* GaBNP [C2/m], two-dimensional crystal, layer count 3: r2SCAN+D3(BJ) VBM depth below vacuum 5.54 eV
* FeNiNa2F7 [Imma]: r2SCAN+U band gap pressure coefficient -40.4 meV/GPa, calculated hydrostatic deformation potential of the gap (dE_g/dlnV) 2.65 eV, calculated volume deformation potential of the minimum direct band gap 2.65 eV, logarithmic volume derivative of the magnetic moment 0.03, bulk modulus B 65.6 GPa
* RbCsCd2As2 [P-3m1]: r²SCAN lowest optical-branch frequency at the BZ center (negative for an imaginary mode) 37.70 1/cm
* AlB2-type ThSi2: DFT-LDA cell length a 4.065 Å, c-axis length 4.108 Å [experiment: a = 4.136, c = 4.126 Å (diffraction)]
* Ag6AuZn5 [Immm]: r²SCAN density of states at the Fermi level with spin-orbit coupling 0.27 per eV per atom
* Ca2PtGa2 [C2/m]: r²SCAN imaginary dielectric function ε2 (interband only) at 3 eV 8.8, imaginary dielectric function ε2 (interband only) at 5 eV 5.9
* NaCs2SiSe [P-42m]: r2SCAN+rVV10 magnetization M 0.00 Bohr magnetons per atom
* RuMgP [P4/nmm]: r²SCAN L* (CIELAB colour) 71, colour parameter a* 0.00, CIELAB yellow-blue coordinate b* 3, CIELAB chroma C* 3
* ordered BaI1.5Br0.5 [C2/m]: r2SCAN+rVV10 average Ba vibrational frequency ωav 79 1/cm, average I vibrational frequency ωav 65 1/cm, average Br vibrational frequency ωav 92 1/cm
* aragonite CaCO3, N(O), 8d site (0.09, 0.03, 0.82): r2SCAN with HSE06 band edges (remark: further charges may be stable) unpaired electron count at charge 0 1, unpaired electron count at charge -1 0.00
* NpAg3Cl7 [Cm]: r2SCAN+U largest on-site spin moment (sphere-integrated) 2.90 μB
* C10H15NO [P21]: HSE calculated band gap Eg 5.84 eV
* Na4CdP2 [R-3m], (0001) surface, ending in Na over P, from the bulk band edges: r2SCAN+rVV10 conduction band minimum below the vacuum level 2.22 eV
* Rh2ZnGe [Fm-3m]: r²SCAN minimum rhodium–germanium bond distance d_min 2.60 Å, minimum rhodium–zinc bond distance d_min 2.60 Å
* gadolinite (FeBe2Y2Si2O10), 600 K: r2SCAN+U frequency at which the normalised accumulated lattice thermal conductivity reaches 50% 78 1/cm, frequency at which the normalised accumulated lattice thermal conductivity reaches 90% 399 1/cm
* Sr2AlSbTe5 [Cmc21], 121Sb Mössbauer spectrum: r2SCAN+rVV10 Sb Mössbauer shift δ (w.r.t. InSb) -6.70 mm/s, nuclear quadrupole coupling constant of antimony 2.85 mm/s, main component Vzz of the EFG tensor at Sb -6.51 ×10²¹ V/m², ηQ(Sb) 0.15